{"formula": "ordered AlP0.5As0.5", "sg": "P3m1", "case": "under biaxial strain of +2.4% in the (11-20) plane, other dimensions fixed", "xc": "HSE06 hybrid DFT", "calculated smallest direct gap [eV]": 2.534}
{"formula": "ZnBeSe2", "sg": "P3m1", "xc": "GW (G0W0 from PBE)", "calculated smallest direct gap [eV]": 3.539}
{"formula": "cubic perovskite KTO", "case": "under biaxial strain of +2.4% in the (001) plane, other dimensions fixed", "xc": "TPSS", "calculated smallest direct gap [eV]": 2.814, "experiment": "unstrained KTaO3 (Pm-3m): smallest direct gap 4.15 eV (295 K, spectroscopic ellipsometry)"}
{"formula": "MoSeTe", "case": "sheet, two layers, turned 180°, Te over Se", "xc": "PBE+D3(BJ)", "calculated smallest direct gap [eV]": 0.818}